First-principles data

We ran r2SCAN meta-GGA on Zr₂TiPt₉ (space group P4/mmm) and found that its shear modulus G is 114 GPa, its modulus of elasticity is 297 GPa, its Poisson's ratio is 0.30, its calculated density is 17.3 g/cm3, its incompressibility K is 247 GPa and its universal anisotropy index (5G_V/G_R + K_V/K_R − 6) is 0.19. We ran r2SCAN meta-GGA on Ag₂F₃ (space group C2/c) and found that its Neel temperature is 139 K, its molecular-field ordering temperature is 241 K, its Weiss temperature θ_W is -192 K, its total magnon bandwidth W_mag is 140 meV, its maximum magnon velocity v_max is 62 km s⁻¹ and its lowest magnon velocity is 27 km s⁻¹. When Ca₂LaAgSe₄ (space group P2/m) is calculated with r2SCAN+rVV10 and r2SCAN, the vibrational frequency with the highest IR intensity is 178 1/cm, the highest infrared intensity among the vibrational modes is 564 km/mol, the sum of infrared (IR) band intensities is 2311 km/mol and the maximum polar LO phonon wavenumber is 266 1/cm. When Na₂SrSbH (space group P4/mmm) is calculated with GGA-PBEsol, the volume per atom is 23.3 Å3/atom. When Ge_P in Sr₂AlGeP (space group P2₁/m) (defect formation energy minimized over growth conditions) is calculated with r2SCAN+rVV10 with HSE06 band edges, the energy of formation for net charge +1 with the electron chemical potential at the VBM is 1.03 eV, the energy of formation for net charge 0 with the electron chemical potential at the VBM is 0.89 eV and the energy of formation for net charge -1 with the electron chemical potential at the VBM is 1.39 eV. We ran r2SCAN with HSE06 band edges on V_Pt in PtSi₃P₂ (space group P1) (on the 1a site, fractional coordinates 0, 0, 0) and found that its unpaired electron number in the q = 0 state is 0.00, its unpaired electron number in the q = -1 state is 1 and its unpaired electron number in the q = -2 state is 0.00. When RaPo (space group Fm3̄m) is calculated with r2SCAN + spin-orbit coupling, the spin-orbit split-off energy is 2.51 eV, the VB spin splitting is 0.00 meV, the valence-band linear Rashba/Dresselhaus spin-splitting coefficient is 0.00 eV Å, the conduction-band spin splitting is 0.00 meV and the conduction-band spin-splitting constant α is 0.00 eV Å. We ran r2SCAN meta-GGA on tetragonal BaPbO3 (space group I4/mcm) and found that its calculated density is 8.27 g/cm3. As measured, BaPbO3 (perovskite, Pm-3m) has a density of 8.3 g/cm³. When hole self-trapping in CsScMo₂O₈ (space group P3̄m1) is calculated with r2SCAN meta-GGA, the energy gain of the trapped state over the delocalized state is 0.67 eV, the trap level above the valence band edge is 1.71 eV and the lattice distortion energy is 1.04 eV. When Ba2NiRuO6 (space group P63/mmc) is calculated with r2SCAN+U, the average QTAIM charge of Ba is 1.61 e, the average QTAIM charge of Ni is 1.43 e, the average QTAIM charge of Ru is 2.04 e and the average QTAIM charge of O is -1.11 e. We ran SevenNet-l3i5 (machine-learned potential) on La₂Ni₄AuSi₃ (space group P4̄m2) and found that its single-crystal elastic constant C11 is 156.5 GPa, its single-crystal elastic constant C12 is 92.02 GPa, its single-crystal elastic constant C13 is 107.2 GPa, its single-crystal elastic constant C33 is 174.6 GPa and its single-crystal elastic constant C44 is -136.2 GPa. We ran r2SCAN meta-GGA on Zr₂Ti₃Ru (space group R3̄m) and found that its R at λ = 450 nm is 57 %, its R at λ = 550 nm is 60 %, its R at λ = 633 nm is 56 % and its R at λ = 650 nm is 56 %. When Ti_Cr (14-fold site) in A15 Cr (1 in every 32 substituted) is calculated with r2SCAN+rVV10, the DOS within ~0.4 eV of E_F is 0.706 states/eV per atom. When Ni₇Pd₅ (space group C2/m) is calculated with r2SCAN meta-GGA, the 11 component of the elastic stiffness tensor in Voigt notation is 295 GPa, the 12 component of the elastic stiffness tensor in Voigt notation is 148 GPa, the 13 component of the elastic stiffness tensor in Voigt notation is 113 GPa, the 22 component of the elastic stiffness tensor in Voigt notation is 296 GPa, the 23 component of the elastic stiffness tensor in Voigt notation is 121 GPa and the 33 component of the elastic stiffness tensor in Voigt notation is 310 GPa. When Ca3Ga4Ge4 (space group Immm) is calculated with r2SCAN meta-GGA, the bare Drude plasma energy is 4.51 eV, the lowest principal unscreened plasma frequency is 3.56 eV, the energy of the lowest-lying plasmon is 13.68 eV, the Q_LSP (−ε′/ε″) at 633 nm is 0.14, the total solar absorptance of an opaque surface is 36 % and the daylight transmission at 10 nm thickness is 17 %. We ran r2SCAN+rVV10 on a VB(010)/Te₂SO₇(010) junction (remark: this method failed a lab check: work of separation) and found that its interface separation energy is 1.18 J/m^2. We ran PET-OMat-S (machine-learned potential) on LuCoIrGe₂ (space group I4̄m2) (under biaxial strain of -1.5% in the (001) plane) and found that its lowest zone-center optical phonon frequency (negative if imaginary) is 88.24 1/cm. We ran sX-LDA on HfSeTe (space group P3m1) and found that its DOS within ~0.2 eV of E_F is 0.199 states/eV per atom. We ran r2SCAN meta-GGA on Y₃Pd₂Ga₃Ge (space group P6̄2m) and found that its gallium electric field gradient (V_zz) is -9.14 ×10²¹ V/m², its EFG asymmetry parameter η at the Ga site is 0.43, its magnitude of the Ga quadrupole coupling constant is 37.8 MHz, its highest pure quadrupole resonance frequency of gallium is 19.5 MHz, its germanium electric field gradient (V_zz) is 4.06 ×10²¹ V/m² and its EFG asymmetry parameter η at the Ge site is 0.00. When TaVPd₆ (space group P4/mmm) is calculated with r2SCAN meta-GGA, the N(E_F) including spin-orbit coupling is 0.33 per eV per atom. We ran r2SCAN+rVV10 on C₁₀H₁₅CaNO₉P₂ (space group P1̄) and found that its formation energy from the elements is -0.87 eV/atom. We ran GGA-PBEsol on InGaS2Se (space group Cm) and found that its shear modulus (VRH average) is 15.48 GPa, its VRH Young's modulus is 39.50 GPa, its polycrystalline Poisson's ratio ν (Hill average) is 0.276, its isotropic aggregate V_P is 3.344 km s⁻¹ and its polycrystalline transverse sound velocity is 1.860 km s⁻¹. We ran r2SCAN meta-GGA on Mg6GaSn2 (space group Immm) and found that its 11 component of the elastic stiffness tensor in Voigt notation is 87.4 GPa, its 12 component of the elastic stiffness tensor in Voigt notation is 29.2 GPa, its 13 component of the elastic stiffness tensor in Voigt notation is 19.9 GPa, its 22 component of the elastic stiffness tensor in Voigt notation is 81.2 GPa, its 23 component of the elastic stiffness tensor in Voigt notation is 28.2 GPa and its 33 component of the elastic stiffness tensor in Voigt notation is 87.7 GPa. When K₃NpF₆ (space group P2₁/c) is calculated with r2SCAN meta-GGA, the μ_0M is 0.24 T. We ran AM05 on KSrNb₂O₆ (space group Cmmm) and found that its DOS within ~0.4 eV of E_F is 0.178 states/eV per atom. We ran HSE06 + spin-orbit coupling on n-type conduction in AgAuCl₄ (space group C2/c) and found that its peak thermoelectric power factor per relaxation time at 300 K is 5.2 ×10¹⁰ W/(m K² s), its peak thermoelectric power factor per relaxation time at 600 K is 11 ×10¹⁰ W/(m K² s) and its peak thermoelectric power factor per relaxation time at 900 K is 15 ×10¹⁰ W/(m K² s). We ran HSE06+D3 on YAg2 (space group I4/mmm) and found that its formation energy from the elements is -0.34 eV/atom. In the lab, it shows a formation enthalpy of -79.8 kJ/mol (high-temperature direct synthesis calorimetry). We ran r2SCAN meta-GGA on Co₃PbSn₅ (space group C2/m) and found that its magnetic moment per atom is 0.22 μB/atom. We ran r2SCAN meta-GGA on a neutral Al vacancy (site 2 of 4) in Al6As5Sb (space group Pmm2) (48-atom cell) and found that its average nearest-neighbor outward relaxation at the defect site is -0.092 Å and its max. displacement of host atoms is 0.141 Å. We ran HSE06+D3 on BiPtTiO₆ (space group C2) and found that its calculated VBM–CBM gap is 2.13 eV. We ran r2SCAN meta-GGA on Sc2CoP (space group P21/m) and found that its ω_p is 2.18 eV, its Fermi velocity v_F (rms) is 2.99 ×10⁵ m/s, its product of electrical resistivity ρ and carrier mean free path λ is 32.8 ×10⁻¹⁶ Ω m², its ħω_p,min is 1.24 eV, its largest principal value of ω_p is 2.92 eV and its ρ_0λ along the best axis is 20.3 ×10⁻¹⁶ Ω m². We ran r2SCAN meta-GGA on TiPd₄Pt (space group Cmmm) and found that its N(E_F) including spin-orbit coupling is 0.50 per eV per atom.